DFT results

monoclinic SrTiGe₂O₇ in C2, no. 5
functional: r2SCAN
electron effective mass along a direction 14° from [101]: 4.4 mₑ
electron effective mass along a direction 8° from [101̄]: 8.4 mₑ
electron effective mass along b: 28 mₑ

Pb2(HF2)F3 in Cmcm
functional: r2SCAN+rVV10 shifted to the HSE06 gap
real part of the refractive index for E ∥ a at 589 nm: 1.58
RI at 589 nm (along b): 1.56
index of refraction along c at a wavelength of 589 nm: 1.59

rhombohedral GeSiC₂ in R3m, no. 160
functional: r2SCAN+rVV10
cell parameter a: 2.909 angstrom
c-axis length: 39.47 angstrom
density ρ: 4.296 g cm⁻³
avg. NN distance rNN: 1.842 angstrom

tetragonal Li₂SrSnSe₄ in I4̄2m, no. 121
functional: r2SCAN
cell volume per atom: 25.7 A^3/atom

orthorhombic LuPd₂Si in Pnma, no. 62
functional: r2SCAN
L* (CIELAB colour): 77
CIELAB a* (+ red, − green): 0.00
b* (CIELAB color): 4
C*: 4

tetragonal molybdenum digermanide, evaluated at temperature T = 600 K
functional: r2SCAN
50% quantile of the κL-weighted phonon frequency distribution: 146 1/cm
90% quantile of the κL-weighted phonon frequency distribution: 206 1/cm

cubic ZrVF₆ in Fm3̄m, no. 225, Zr 3d5/2 XPS peak
functional: HSE06
binding energy below the valence band edge: 181.92 eV

orthorhombic VMnCo₄Ge₂ in Amm2, no. 38
functional: r2SCAN
formation energy per atom: -0.22 eV atom⁻¹

orthorhombic iron oxyfluoride in Pnma, no. 62
functional: r2SCAN+U
net spin moment: 0.00 μ_B/atom

GePN3 in P21, (100) surface
functional: r2SCAN
VBM depth below vacuum: 7.59 eV

tetragonal La₂Pt₄AgAl₃ in P4̄m2, no. 115
functional: r2SCAN
unscreened plasma energy of the conduction electrons: 4.09 eV
smallest eigenvalue of the unscreened plasma frequency tensor: 2.94 eV
lowest plasmon energy: 12.44 eV
−ε1/ε2 at 633 nm: 0.41
solar absorptivity of the opaque material: 39 %
visible light transmittance of a 10 nm film: 37 %

half-Heusler TiPtGe
functional: G0W0 from r2SCAN (with r2SCAN's spin-orbit coupling added)
theoretical G0W0+SOC direct–fundamental gap difference: 0.94 eV

orthorhombic CrNi₅Rh₆ in Cmmm, no. 65
functional: r2SCAN + spin-orbit coupling
magnetocrystalline anisotropy K: 2.03 MJ/m³
magnetocrystalline anisotropy (MCA): 0.32 meV per magnetic atom
magnetic anisotropy field HK: 11 T
magnetic hardness parameter κ: 3.33
theoretical (BH)_max: 46 kJ/m³
net spin magnetization: 0.48 T

Li2MgGeS2Se2 in C2
functional: PET-OMAD-S (machine-learned potential)
lowest zone-center optical phonon frequency (negative if imaginary): 74.69 1/cm

hexagonal Mg₆PdIn₂ in P6̄2m, no. 189
functional: r2SCAN
second-order elastic constant C11: 99.2 GPa
second-order elastic constant C12: 30.5 GPa
second-order elastic constant C13: 36.2 GPa
second-order elastic constant C33: 58.9 GPa
second-order elastic constant C44: 21.1 GPa

orthorhombic Cu₃In₂Bi in Amm2, no. 38, at a pressure of 2.5 GPa
functional: r2SCAN
cell parameter a: 4.190 angstrom
b: 4.196 angstrom
c-axis length: 12.90 angstrom
density ρ: 9.216 g cm⁻³
avg. NN distance rNN: 2.632 angstrom
shortest bond length from Bi to its first coordination sphere: 2.842 angstrom

hexagonal SrLaGa₄(0001) slab in P6/mmm, no. 191
functional: r2SCAN
surface energy per unit area: 1.06 J/m^2

BaEuAsI in R3m
functional: r2SCAN+rVV10
Eu-site μ_spin magnitude (incl. SOC): 6.81 μ_B
total ms (with SOC): 6.97 μB per formula unit

cubic TiV₂Rh in F4̄3m, no. 216
functional: r2SCAN
ωp: 4.13 eV
root-mean-square Fermi velocity: 3.92 ×10⁵ m/s
electrical resistivity times electron MFP: 12.1 ×10⁻¹⁶ Ω m²
transport spin polarization: -43 %

trigonal NaYCd₂Te₂Se₂ in P3̄m1, no. 164
functional: r2SCAN+rVV10
theoretical Eg (direct): 1.94 eV

triclinic PtTiF₇ in P1, no. 1
functional: r2SCAN+rVV10
density ρ: 5.28 g cm⁻³
E_hull (compound itself excluded from the hull): 37 meV per atom
E_coh per atom: 4.52 eV atom⁻¹

tetragonal Ca₂Ni₃IrSb₄ in P4̄m2, no. 115
functional: r2SCAN
Vzz at the Ca nucleus: -0.41 ×10²¹ V/m²
EFG asymmetry parameter η at the Ca site: 0.38
abs(CQ) for Ca: 0.403 MHz
position of the highest-frequency peak in the calcium NQR spectrum: 0.085 MHz

stannite CuZn2InS4, Tb on In's site, in the growth that favours it most
functional: r2SCAN with HSE06 band edges
formation energy with the Fermi level at midgap: 1.06 eV

rhombohedral Nb₂CS₂ in R3̄m, no. 166
functional: optB86b-vdW
cell volume per atom: 15.9 A^3/atom
observed: volume 15.76 Å³/atom (diffraction)

Cs3Ac3PuO8 in R-3m
functional: r2SCAN
electron effective mass m*: 36.00 mₑ

monoclinic Tl₂Ac₂US₆ in C2/m, no. 12
functional: r2SCAN+rVV10
energy above the convex hull: 124 meV per atom
E_coh per atom: 5.05 eV atom⁻¹
density ρ: 6.16 g cm⁻³
DFT+SOC formation energy: -1.670 eV atom⁻¹

ZnP2S6 in C2/c, Dy on Zn's site
functional: r2SCAN with HSE06 band edges
ZPL (h⁺ capture at q = 0): 1.59 eV
reorganization energy for hole capture by the q = 0 defect: 0.67 eV
mean phonon energy Eph for capture of a hole by the 0 charge state: 28 meV
lower limit on the Huang–Rhys factor for hole capture by a center of charge 0: 24.1
classical barrier for nonradiative hole capture in charge state 0: 0.32 eV
vertical emission energy for radiative hole capture by the 0 state: 0.93 eV

tetragonal MgHfN₂ in I4₁/amd, no. 141
functional: HSE06
a-axis lattice thermal conductivity at room temperature (BTE, HSE06): 16.06 W/(m K)
HSE06 phonon thermal conductivity in the b direction at room temperature from Boltzmann transport theory: 16.06 W/(m K)
HSE06 lattice thermal conductivity κ_lat in the c direction at room temperature from the phonon Boltzmann equation: 13.86 W/(m K)
thermal-conductivity-weighted median phonon mean free path at room temperature from HSE06 BTE calculations: 238.1 nm
directionally averaged lattice thermal conductivity κL of the isotopically pure crystal at room temperature from the HSE06 phonon BTE: 15.60 W/(m K)
4ph share of the total scattering rate of heat-carrying phonons at room temperature (HSE06 phonon BTE): 10.5 %

D019 Ni₃Sn
functional: HSE06
formation energy per atom: -0.16 eV atom⁻¹
observed: formation enthalpy -93.8 kJ/mol (LT, 298 K)

Tl6PbBr8 in R-3
functional: r2SCAN+rVV10
electron effective mass m*: 0.89 mₑ

tetragonal Y₂Pd₃GaSn₄ in P4̄m2, no. 115
functional: r2SCAN
4d-projected electron count per Y site in the occupied bands: 1.9
Y 4d-band center vs. EF (occupied states): -2.33 eV
4d-projected electron count per Pd site in the occupied bands: 9.3
Pd 4d-band center vs. EF (occupied states): -3.57 eV
4s-projected electron count per Ga site in the occupied bands: 1.1
Ga 4s-band center vs. EF (occupied states): -7.26 eV

monoclinic GaCrS₃ in C2/c, no. 15
functional: r2SCAN
net spin moment: 0.00 μ_B/atom